DFT results

In2O3 (C2/m) by PBEsol (remark: doubtful) -> ε∞ (isotropic average) 5.713, static refractive index n(0) averaged over directions 2.390; vs experiment: In2O3 (Ia-3): electronic permittivity 4.5, refractive index 2.0778 (at 643.8 nm, minimum-deviation prism)
LaPbO2Br (I4mm) by LDA -> ε∞ (isotropic average) 4.969, static refractive index n(0) averaged over directions 2.229, birefringence Δn (ne − no) -0.107